| formula | symmetry | system | experiment | method | average volume per atom [Å³/atom] |
|---|---|---|---|---|---|
| ferroelectric orthorhombic zirconia | - | - | volume 11.28 Å³/atom (diffraction) | r2SCAN+rVV10 | 11 |
| CuInZrSeS2 | Cmcm, orthorhombic | - | - | r²SCAN | 22 |
| NaAg3HfTe4 | P-43m, cubic | - | - | r²SCAN | 33 |
| Yb2Zn17 | R-3m, rhombohedral | - | volume 16.38 Å³/atom (diffraction) | r²SCAN | 16 |
| KNiOF2 | P42/mmc | - | - | r²SCAN | 12 |
| Mn4N (tetramanganese nitride) | Pm-3m, cubic | -1.6% uniaxial strain along [111] | unstrained Mn4N (Pm-3m): volume 11.57 Å³/atom (diffraction) | LDA | 10 |
| KHg2AuCl8 | P-1, triclinic | - | - | r2SCAN+rVV10 | 28 |
| CaC2-type barium peroxide | - | - | volume 16.33 Å³/atom (diffraction) | r²SCAN | 17 |
| V3GaN | Cmcm, orthorhombic | - | - | optPBE-vdW | 12 |
| LiAg2PSe4 | I-4, tetragonal | - | - | SOGGA | 23 |
| Ti6MoFe | I4/mmm, tetragonal | +2.25% uniaxial strain along [001] | - | PET-OMat-S (machine-learned potential) | 16 |
| MgLu3N | Pm-3m, cubic | - | - | PBEsol+SOC | 21 |
| TaNb | Pmm2, orthorhombic | - | - | HISS | 18 |
| Ta3Nb2VAs3P3 | C2, monoclinic | +4.5% uniaxial strain along [001] | - | r²SCAN | 17 |
| YPdGa3 | Pm-3m, cubic | - | - | r2SCAN+rVV10 | 18 |
| Y2MnO4(AsO4) | I-4m2, tetragonal | - | - | r²SCAN | 13 |